copper gallium aluminum selenide (Cu3GaAl2Se6) [C2], (1 1 -2) surface, top layer 3 Cu, then 3 Se, 3 Cu, 3 Se and Ga2Al, from the bulk band edges by HSE06 → surface ionization energy 5.7 eV
sulvanite Cu3NbTe4 [P-43m], Cu vacancy, in the growth that favours it most by r2SCAN+rVV10 with HSE06 band edges → formation energy with Fermi level in mid gap 0.51 eV
CaLaCuZn intermetallic [F-43m] by r²SCAN → unscreened plasma energy of free electrons 3.96 eV, lowest plasmon 11.41 eV, plasmonic quality −ε1/ε2 at 633 nm 0.21, sunlight absorbed by an opaque piece 41 %, daylight through a 10 nm film 33 %, mean interband ε2 from 800 to 2500 nm 26
rock-salt RbBr [Fm-3m], holes by HSE06 + SOC → highest power factor over relaxation time (300 K) 14 ×10¹⁰ W/(m K² s), highest power factor over relaxation time (600 K) 30 ×10¹⁰ W/(m K² s), highest power factor over relaxation time (900 K) 34 ×10¹⁰ W/(m K² s)
VIr2Co intermetallic [P4/mmm], Va_{Ir}^{×}, simulation box of 32 atoms by PBEsol → density of states within about 0.4 eV of the Fermi level 0.816 states/eV per atom
clinopyroxene MgGeO3 [C2/c] by HSE06 → calculated least direct gap 4.73 eV, calculated band gap with spin-orbit coupling 4.59 eV; vs experiment: MgGeO3 (Pbca): optical gap = 5.68 eV (polycrystal, 295 K, diffuse reflectance)
MgPt5Pd2 [C2/m], Ni substituting for Pd, 1 in 8 by r²SCAN → density of states within about 0.4 eV of the Fermi level 0.965 states/eV per atom
ZrCoRhIn intermetallic [F-43m] by r²SCAN → shear modulus 72.6 GPa, Young's modulus 189 GPa, Poisson ratio 0.30, density 9.33 g/cm³, hydrostatic bulk modulus 160 GPa, universal anisotropy index 0.31
a-Bi0.58W0.18Nb0.12Ta0.12O2.01 by r2SCAN+rVV10 (remark: a learned potential made the glass; this method failed its lab check; its conductivities tend to be low) → Allen-Feldman thermal conductivity at 300 K 0.504 W/(m K), thermal diffusivity at 300 K 0.249 mm²/s
samarium cobalt boride (SmCo4B4) [P42/n] by r²SCAN → shear modulus 119 GPa, Young's modulus 301 GPa, Poisson ratio 0.26, density 7.77 g/cm³, hydrostatic bulk modulus 205 GPa, universal anisotropy index 0.29
tungsten oxide (WO3) [Pbcm] by r²SCAN → energy above hull 0.0 meV/atom, cohesive energy 6.43 eV/atom, density 6.90 g/cm³, formation energy with spin-orbit coupling -2.294 eV/atom; vs experiment: WO3 (P21/c): cohesive energy = 2439.8 kJ/mol (standard enthalpy of atomisation at 298 K), formation enthalpy = -842.9 kJ/mol; WO3 (monoclinic, P21/c): density = 7.2 g/cm³
PtSi2O6 [P-1] by r2SCAN+rVV10 → volume 12 Å³/atom